Computed values

Compound & Space group & System & Method & Remark & Result & measured \\
\hline
ScTa3Fe8 & R3m & - & DFT (r2SCAN) & - & elastic constant C11 315 GPa; elastic constant C12 116 GPa; elastic constant C13 98.5 GPa; elastic constant C33 327 GPa; elastic constant C44 96.1 GPa; elastic constant C14 -16.6 GPa & - \\
trigonal Br2Gd2Ge & P-3m1, No. 164 & - & r2SCAN+rVV10 & - & cell volume per atom 29.5 Å3/atom & - \\
monoclinic CuPt2S4 & P2/m, No. 10 & 600 K & DFT (r2SCAN) & - & intragranular κ_lat along the a axis (grain size 100 nm) 3.1 W/m·K; κ_L ∥ b (within one 100 nm grain) 3.0 W/m·K; phonon thermal conductivity in the c direction inside one 100 nm grain 2.3 W/m·K & - \\
orthorhombic AsCa2MgSb & Cmc21, No. 36 & - & r2SCAN and r2SCAN+rVV10 & signs depend on the cell's orientation & r33 (electronic contribution) -0.03 pm/V; r42 (electronic contribution) 0.60 pm/V; r51 (electronic contribution) -0.39 pm/V; r23 (electronic contribution) 0.59 pm/V; r13 (electronic contribution) -0.39 pm/V & - \\
tetragonal CdCl2F2Rb2 & I4/mmm, No. 139 & 300 K & r2SCAN+rVV10 & - & intragranular κ_lat along the a axis (grain size 100 nm) 1.8 W/m·K; κ_L ∥ b (within one 100 nm grain) 1.8 W/m·K; phonon thermal conductivity in the c direction inside one 100 nm grain 0.90 W/m·K & - \\
CoRuO2(BO3) & P212121 & - & r2SCAN+U & - & calculated density 5.30 g/cc; decomposition energy (negative if stable) 57 meV/atom & - \\
R-niobium pentoxide & - & - & rVV10 & - & cell volume per atom 14.4 Å3/atom & volume = 14.64 Å³/atom (diffraction) \\
LiZnIn3Bi4 & P-43m & - & r2SCAN+rVV10 & - & modulus of rigidity (G) 19 GPa; Young's modulus of elasticity 50 GPa & - \\
monoclinic C12H9ClN4Pt & C2/c, No. 15 & - & r2SCAN+rVV10 & - & computed electronic band gap 2.77 eV & - \\
monoclinic CrCuO12V4 & C2, No. 5 & - & r2SCAN+U shifted to the HSE06 gap & - & static index of refraction (electronic only) 2.52; high-frequency dielectric constant 6.36; RI at 589 nm 2.41; zero-frequency electronic birefringence Δn(0) 0.361; refractive-index anisotropy at 589 nm 0.759; direct absorption edge (α = 1 μm⁻¹) 1.50 eV & - \\
monoclinic Pd2Sn2Sr & P21/m, No. 11 & - & DFT (r2SCAN) & - & interband ε_2 at 0.5 eV 46; interband ε_2 at 0.75 eV 55; interband ε_2 at 1 eV 39; interband ε_2 at 1.25 eV 29; interband ε_2 at 1.5 eV 18; interband ε_2 at 2 eV 8.7 & - \\
cubic AgK2O9Sb3 & Pn-3, No. 201 & O vacancy, Wyckoff position 12f (0.61, 0.25, 0.25) & r2SCAN with HSE06 band edges & further charges may be stable & number of singly occupied orbitals in the +2 charge state 0.00; number of singly occupied orbitals in the +1 charge state 1; number of singly occupied orbitals in the 0 charge state 0.00 & - \\
monoclinic AsGe2Mg2P3 & C2, No. 5 & - & PBEsol+D3 & doubtful & effective mass of electrons 0.34 m0 & - \\
tetragonal AsCa2OSbSr2 & I4mm, No. 107 & - & r2SCAN+rVV10 and r2SCAN & - & position of the strongest Raman peak 128 cm-1; % of total integrated Raman intensity in the dominant peak 42; Raman efficiency dS/dΩ of the most intense line 250 ×10⁻⁹ per cm per sr; total Raman scattering efficiency S 610 ×10⁻⁹ per cm per sr; average electronic dielectric constant 7.08 & - \\
tetragonal GeSeTh2 & I41/amd, No. 141 & (100) facet & r2SCAN+rVV10 & - & γ_surf 1.05 J/m^2 & - \\
cubic Ag6ClLuO8 & Fm-3m, No. 225 & - & DFT (r2SCAN) & - & avg. Bader charge (Ag) 1.05 e; avg. Bader charge (Lu) 2.27 e; avg. Bader charge (Cl) -0.76 e; avg. Bader charge (O) -0.97 e & - \\
trigonal CuNiSb2 & P-3m1, No. 164 & (11-20) biaxial strain, ε_∥ = +2%, ε_⊥ = 0 & CHGNet 0.3.0 (machine-learned potential) & - & min. optical phonon freq. at Γ (imag. as negative) 50.06 cm-1 & - \\
orthorhombic Dy3GaO6 & Cmc21, No. 36 & wavelength: 213, thickness: 1200, diameter: 40, bias: 3, gap: G0W0, bands: semilocal & G0W0 from r2SCAN, without spin-orbit coupling & 4f levels left out & computed photodiode band gap 5.94 eV & - \\
tetragonal thallium gallium diselenide & I4/mcm, No. 140 & - & r2SCAN+rVV10 & - & per-atom electron population of the occupied Se(4p) states 4.5; barycentre of the filled part of the Se 4p band referenced to the valence band edge E_v -2.42 eV & - \\
Li3N & P6/mmm & - & HSE06+D3 & - & cell volume per atom 10.0 Å3/atom & volume = 11.36 Å³/atom (diffraction) \\
tetragonal BCoLaN & P4/nmm, No. 129 & - & hybrid DFT (HSE06) & - & electronic density of states near the Fermi level (within about 0.2 eV) 0.141 states/eV per atom & - \\
trigonal Al2CaGe2 & P-3m1, No. 164 & same cell size and shape as YAl2Ge2 & rev-vdW-DF2 & - & computed electronic band gap 0.00 eV & - \\
olivine-type Mg2S4Si & Pnma, No. 62 & S on the Si site & r2SCAN with HSE06 band edges & - & zero-phonon line for hole capture in charge state -1 2.29 eV; Franck–Condon relaxation energy on hole trapping by the -1 charge state 0.98 eV; vertical emission energy for radiative hole capture by the -1 state 1.31 eV; emission FWHM at 300 K for hole capture in charge state -1 0.55 eV & - \\
1T-SSeSn & - & hole-type charge carriers & HSE06 + spin-orbit coupling & - & Seebeck coefficient (1e+18 cm⁻³ doping, 300 K) 533 μV K⁻¹; Seebeck coefficient (1e+19 cm⁻³ doping, 300 K) 340 μV K⁻¹; Seebeck coefficient (1e+20 cm⁻³ doping, 300 K) 180 μV K⁻¹; Seebeck coefficient (1e+21 cm⁻³ doping, 300 K) 73 μV K⁻¹ & - \\